Calculated properties

We ran r2SCAN meta-GGA on Zn4AuCu3 [P4/mmm] and found that its shear modulus of elasticity is 33.9 GPa, its Young's modulus E is 93.8 GPa, its Poisson's ratio is 0.38, its ρ is 10.1 g/cm^3, its bulk modulus is 134 GPa and its elastic anisotropy index Aᵁ is 8.2.
When Zn3Au3Mg [R-3] is calculated with r2SCAN meta-GGA, the shear modulus of elasticity is 34.4 GPa, the Young's modulus E is 92.9 GPa, the Poisson's ratio is 0.35, the ρ is 11.2 g/cm^3, the bulk modulus is 103 GPa and the elastic anisotropy index Aᵁ is 0.08.
When Au16ScY15 [Fm-3m] is calculated with r2SCAN meta-GGA, the shear modulus of elasticity is 34 GPa and the Young's modulus E is 92 GPa.
When Sc3MgZr2 [P4/mmm] is calculated with r2SCAN meta-GGA, the shear modulus of elasticity is 30.5 GPa, the Young's modulus E is 78.4 GPa, the Poisson's ratio is 0.29, the ρ is 3.98 g/cm^3, the bulk modulus is 61.2 GPa and the elastic anisotropy index Aᵁ is 1.5.
When Ni3P2Se8 [P-3m1] is calculated with r2SCAN+rVV10, the shear modulus of elasticity is 10.1 GPa, the Young's modulus E is 26.2 GPa, the Poisson's ratio is 0.29, the ρ is 4.69 g/cm^3, the bulk modulus is 20.5 GPa and the elastic anisotropy index Aᵁ is 2.7.
We ran r2SCAN meta-GGA on Zn4Ba9N [I4/m] and found that its shear modulus of elasticity is 7.4 GPa, its Young's modulus E is 19.4 GPa, its Poisson's ratio is 0.31, its ρ is 4.59 g/cm^3, its bulk modulus is 17.0 GPa and its elastic anisotropy index Aᵁ is 2.3.
When Mo4NbB5 [I41/a] is calculated with r2SCAN meta-GGA, the shear modulus of elasticity is 214 GPa and the Young's modulus E is 523 GPa.
When Zr4SiC2 [Cmcm] is calculated with r2SCAN meta-GGA, the shear modulus of elasticity is 103 GPa, the Young's modulus E is 256 GPa, the Poisson's ratio is 0.25, the ρ is 6.11 g/cm^3, the bulk modulus is 168 GPa and the elastic anisotropy index Aᵁ is 0.31.
When VSrF4 [C2/c] is calculated with r2SCAN+U, the shear modulus of elasticity is 29.8 GPa, the Young's modulus E is 78.4 GPa, the Poisson's ratio is 0.31, the ρ is 4.09 g/cm^3, the bulk modulus is 68.5 GPa and the elastic anisotropy index Aᵁ is 0.25.
We ran r2SCAN meta-GGA on ScZrFe4 [F-43m] and found that its shear modulus of elasticity is 81 GPa and its Young's modulus E is 201 GPa.
We ran r2SCAN meta-GGA on Ga4InRhY [P4/mmm] and found that its shear modulus of elasticity is 48.7 GPa, its Young's modulus E is 125 GPa, its Poisson's ratio is 0.28, its ρ is 7.36 g/cm^3, its bulk modulus is 93.5 GPa and its elastic anisotropy index Aᵁ is 0.14.
We ran r2SCAN meta-GGA on Pd3Mg2Y3 [Cmcm] and found that its shear modulus of elasticity is 19 GPa and its Young's modulus E is 53 GPa.
We ran r2SCAN meta-GGA on AgCuPtMg3Y3 [P-6] and found that its shear modulus of elasticity is 22.7 GPa, its Young's modulus E is 61.3 GPa, its Poisson's ratio is 0.35, its ρ is 5.90 g/cm^3, its bulk modulus is 67.3 GPa and its elastic anisotropy index Aᵁ is 1.5.
We ran r2SCAN meta-GGA on Zn2SiS4 [I-42m] and found that its shear modulus of elasticity is 28.9 GPa, its Young's modulus E is 73.0 GPa, its Poisson's ratio is 0.26, its ρ is 3.29 g/cm^3, its bulk modulus is 50.4 GPa and its elastic anisotropy index Aᵁ is 1.2.
When monoclinic zirconium oxide [P21/c] is calculated with r2SCAN meta-GGA, the shear modulus of elasticity is 92 GPa and the Young's modulus E is 236 GPa. Experiment gives it a shear modulus of 97 GPa (baddeleyite) and a Young's modulus of 241 GPa (monoclinic).
We ran r2SCAN+rVV10 on zinc-blende gallium(III) antimonide [F-43m] and found that its shear modulus of elasticity is 35 GPa and its Young's modulus E is 87 GPa. In the lab, it shows a shear modulus of 34.2 GPa (isotropic average of measured elastic constants) and a Young's modulus of 85 GPa (polycrystal, 298 K).
When Ca(BrO3)2·H2O [P21/c] is calculated with r2SCAN meta-GGA, the shear modulus of elasticity is 18 GPa and the Young's modulus E is 45 GPa.
When SnAg5Mg4 [P4/mmm] is calculated with r2SCAN meta-GGA, the shear modulus of elasticity is 25.5 GPa, the Young's modulus E is 68.3 GPa, the Poisson's ratio is 0.34, the ρ is 6.70 g/cm^3, the bulk modulus is 71.5 GPa and the elastic anisotropy index Aᵁ is 3.1.
When C24H30N4O6P2 [P-1] is calculated with r2SCAN+rVV10, the shear modulus of elasticity is 5.6 GPa, the Young's modulus E is 15.1 GPa, the Poisson's ratio is 0.36, the ρ is 1.54 g/cm^3, the bulk modulus is 14.8 GPa and the elastic anisotropy index Aᵁ is 10.
We ran r2SCAN meta-GGA on Y4BaSi5O17 [P21/m] and found that its shear modulus of elasticity is 53.5 GPa, its Young's modulus E is 139 GPa, its Poisson's ratio is 0.30, its ρ is 4.16 g/cm^3, its bulk modulus is 115 GPa and its elastic anisotropy index Aᵁ is 0.75.
We ran r2SCAN meta-GGA on Sc4C2As [Cmcm] and found that its shear modulus of elasticity is 81.7 GPa, its Young's modulus E is 200 GPa, its Poisson's ratio is 0.23, its ρ is 4.10 g/cm^3, its bulk modulus is 121 GPa and its elastic anisotropy index Aᵁ is 0.15.
We ran r2SCAN meta-GGA on Cr4FeCuSe8 [F-43m] and found that its shear modulus of elasticity is 35.5 GPa, its Young's modulus E is 92.5 GPa, its Poisson's ratio is 0.30, its ρ is 5.59 g/cm^3, its bulk modulus is 78.1 GPa and its elastic anisotropy index Aᵁ is 0.09.
When Ga4Cu2O7 [C2/m] is calculated with r2SCAN+U, the shear modulus of elasticity is 64 GPa and the Young's modulus E is 172 GPa.
We ran r2SCAN+U on FeNiAgF6 [P-31c] and found that its shear modulus of elasticity is 17.6 GPa, its Young's modulus E is 47.8 GPa, its Poisson's ratio is 0.36, its ρ is 4.55 g/cm^3, its bulk modulus is 47.7 GPa and its elastic anisotropy index Aᵁ is 1.3.